Simulation summary

| compound | space group | system | theory | calculated energy band gap [eV] | observed |
|---|---|---|---|---|---|
| ordered Ba0.5Sr2.5SiO5 | Fmm2, no. 42 | - | HSE06 | 5.22 | - |
| IrKS2 | P3m1, no. 156 | - | PBEsol | 1.03 | - |
| L12 Rh3Ta(111) surface | - | 17.8 Å thin film | vdW-DF3-opt1 | 0.00 | - |
| beta-Al2TiO5 | Cmcm | +0.75% biaxial strain in the (100) plane | r2SCAN+D3(BJ)-ATM | 3.50 | - |
| ordered K0.5Na0.5NbTe2 | P-3m1, no. 164 | - | r2SCAN+rVV10 | 0.71 | - |
| Ca6AgGa5 | Cmmm | (010) surface, 7.7 Å film | HSE06 | 0.00 | - |
| Sc6SeS5 | C2/m, no. 12 | - | r2SCAN | 0.00 | - |
| alpha-MgSO4 | - | - | HSE06 | 7.85 | - |
| Cs3RbTe2 | P-4m2 | - | HSE06 | 2.50 | - |
| CmCl3 | P63/m | - | HSE06 | 5.43 | - |
| CuLa2 | Pnnm, no. 58 | - | r2SCAN | 0.00 | - |
| InBiBa2S5 | Cmc2_1, no. 36 | - | HSE06 with spin-orbit coupling | 2.05 | band gap 1.55 eV |
| AlPd8 | I4/mmm, no. 139 | P = 3 GPa | mBEEF | 0.00 | - |
| LiCl2 | P-1, no. 2 | - | HSE06 | 4.15 | - |
| Cs3Bi2Br9 | P-3m1 | on the r2SCAN+rVV10 structure | HSE06 | 3.14 | band gap 2.54 eV (undoped) |
| Sn2Pb2SSe3 | P3m1 | at 1.5 GPa | GW (G0W0@HSE06) | 1.16 | - |
| BiSc3N2 | P63/mmc | - | HSE06 | 0.00 | - |
| Cu3MgFe2O8 | R-3m | - | r2SCAN+U | 0.00 | - |
| Ta2CoP | P21/m | - | r2SCAN | 0.00 | - |
| Al4RhPd | P4/mmm, no. 123 | (1,1) superlattice | HSE06 | 0.00 | - |
| Sc2TeSe2 | Immm, no. 71 | - | HSE06+D3 | 1.08 | - |
| C12H18BaN8O10 | C2, no. 5 | - | HSE06 | 4.20 | - |
| Bi2TiO5 | Cmc21 | - | DD-RSH-CAM | 4.62 | - |
| FeBiO3 | P4mm, no. 99 | - | GW (G0W0@r2SCAN) | 2.44 | - |
| Ca0.754Sr0.246O | Fm-3m | random alloy | HSE06 | 5.14 | - |
| ZnV2O | Cmcm, no. 63 | - | HSE06 | 0.00 | - |
| NbRbCs2OF5(100) surface | I4mm, no. 107 | 13.3 Å thin film | HISS | 0.00 | - |
| ordered SrTe0.5Se0.5 | R-3m, no. 166 | - | HSE06 | 2.51 | - |
| HfSSe | P6_3mc, no. 186 | - | GW (G0W0@r2SCAN) | 1.73 | - |
| CuSb2F12 | P-1 | - | r2SCAN+rVV10 | 1.23 | - |
| AgBiS2 | C2/c | - | HSE06 | 1.73 | AgBiS2 (alloy, Fm-3m): band gap 0.79 eV (photothermal deflection spectroscopy) |
| YGa2B2N5 | R3m, no. 160 | - | HSE06 | 2.54 | - |